Calculations on In3AsS3 (Cm) with r2SCAN and r2SCAN+rVV10 yield an ε_inf of 6.64, an ionic dielectric constant ε_ion of 6.52, a RI of 2.58, a linear birefringence of 0.147, a reflectivity below the band gap of 0.194 and an optical polarizability of 29.8 Å³ per formula unit.

With r2SCAN, we obtain for AuCuGa2Zr2 (P3m1, no. 156) an average Bader volume of Zr of 14.8 Å3, an average Bader volume of Cu of 16.3 Å3, an average Bader volume of Au of 24.4 Å3 and an average Bader volume of Ga of 17.6 Å3.

Calculations on C8H7NdO9 (P-1, no. 2) with r2SCAN+rVV10 yield a shortest H–O distance of 0.98 Å, a shortest H–C distance of 1.09 Å, a shortest C–O distance of 1.23 Å and a shortest Nd–O distance of 2.38 Å.

With r2SCANh, we obtain for BBe2N4P (I-4, no. 82) an average volume per atom of 7.2 A^3/atom.

With PBEsol, we obtain for the (110) surface of Fe4CoPt2Ni (P4mm) (3.8 Å film) an electronic DOS in a window of about ±0.2 eV centered on the Fermi energy of 0.961 states/eV per atom, a spin polarization near the Fermi level of -52.45 % and a highest spin moment of any atom of 3.086 μB.

With MS-B86bl, we obtain for GaPtSc2 (P4/mmm, no. 123) an electronic DOS in a window of about ±0.2 eV centered on the Fermi energy of 0.418 states/eV per atom and a mean Fermi velocity ⟨vF⟩ of 5.463 10⁵ m/s.

Calculations on Al4Pt4Y3 (Immm, no. 71) with r2SCAN yield a maximum ρλ over the transport axes of 22.8 ×10⁻¹⁶ Ω m².

With HSE06, we obtain for h-BN-type MgO a theoretical min. direct gap of 5.048 eV. When MgO (Fm-3m) is measured, the band gap is 7.8 eV (direct).

Calculations on NiC4O4·4H2O (C2/c, no. 15) with r2SCAN+U+rVV10 shifted to the HSE06 gap yield a RI (λ = 589 nm, ⊥ ab plane) of 1.52, a na(589 nm) of 1.91 and a refractive index for 589 nm light polarised parallel to the b-axis of 1.95.

With r2SCAN+rVV10, we obtain for CaGa2Te4 (Cccm, no. 66) an energy above the hull (EAH) of 22 meV atom⁻¹, a cohesion energy of 3.42 eV/atom, a ρ_calc of 5.26 g/cm³ and a formation energy with SOC of -0.795 eV/atom.

With HSE06, we obtain for tetragonal O3PbTi (P4mm, no. 99) ([110], [001] shear strain component = +1.5%) (remark: doubtful) an electron effective mass of 1.01 m₀.

Calculations on Au3PdY2 (Pmm2, no. 25) with r2SCAN yield an interband contribution to ε2 at 0.5 eV of 42, an interband contribution to ε2 at 0.75 eV of 28, an interband contribution to ε2 at 1 eV of 20, an interband contribution to ε2 at 1.25 eV of 17, an interband contribution to ε2 at 1.5 eV of 15 and an interband contribution to ε2 at 2 eV of 11.

Calculations on Cu8Ga (I4/mmm, no. 139) (+1% strain applied along the [001] axis) with r2SCAN yield an electronic DOS in a window of about ±0.2 eV centered on the Fermi energy of 0.308 states/eV per atom, a strain energy of 0.232 meV atom⁻¹ and a σ_uniaxial (tensile > 0) of 0.679 GPa.

Calculations on In2S2Te (I41md, no. 109) with r2SCAN+D3(BJ) (remark: doubtful) yield a mh* (harmonic average over directions) of 2.273 m₀.

With r2SCAN with HSE06 band edges, we obtain for Bi_{i} in Bi6O15P2Zn (C2, no. 5) (remark: further charges may be stable) a (+3/+2) defect level above the top of the valence band of 2.34 eV, a (+3/+2) defect level below the bottom of the conduction band of 1.72 eV, a (+2/+1) defect level above the top of the valence band of 3.08 eV and a (+2/+1) defect level below the bottom of the conduction band of 0.98 eV.

Calculations on C8H3B2Br4MnO3 (P-1, no. 2) with r2SCAN+rVV10 shifted to the HSE06 gap yield a n∞ of 1.85, an ε_inf of 3.44, a RI at 589 nm of 1.91, a birefringence Δn at long wavelengths of 0.098, a Δn at 589 nm of 0.105 and an Abbe number (νd) of 21.

With r2SCAN, we obtain for GeLi2S4Zn (Pc, no. 7) (T/K = 600) a κL along a in a single 100 nm grain of 2.7 W/(m·K), a b-axis lattice thermal conductivity of a single 100 nm grain of 2.2 W/(m·K) and a grain-interior phonon thermal conductivity parallel to c at 100 nm grain size of 2.3 W/(m·K).

Calculations on F3Tl (Pnma, no. 62) with r2SCAN yield an ε_inf of 3.46, an ionic dielectric constant ε_ion of 9.32, a RI of 1.86, a linear birefringence of 0.067, a reflectivity below the band gap of 0.090 and an optical polarizability of 5.38 Å³ per formula unit.

With r2SCAN, we obtain for Ca2Ga3Ge (Cm) an electron occupation of the 4p subshell per germanium atom of 3.2 and a Ge 4p-band center vs. EF (occupied states) of -3.03 eV.

Calculations on GaMgRhTi (F-43m, no. 216) with evGW0@r2SCAN yield a theoretical Eg of 1.21 eV.

With r2SCAN, we obtain for GeHfPt (Pnma, no. 62) a modulus of elasticity in shear of 87 GPa and an E of 227 GPa.

Calculations on Zn2GeO4 (R-3) (-3% uniaxial strain along [0001]) with PBEsol yield an average volume per atom of 13.1 A^3/atom. In experiments on unstrained Zn2GeO4 (R-3), the volume is 13.41 Å³/atom (diffraction).

Calculations on AlAu4CaZn2 (R-3m, no. 166) with r2SCAN yield a maximum ρλ over the transport axes of 17.4 ×10⁻¹⁶ Ω m².

Calculations on Gd4O4Se4V (C2/m, no. 12) with r2SCAN yield an energy above the hull (EAH) of 0.0 meV atom⁻¹, a cohesion energy of 6.02 eV/atom and a ρ_calc of 6.95 g/cm³.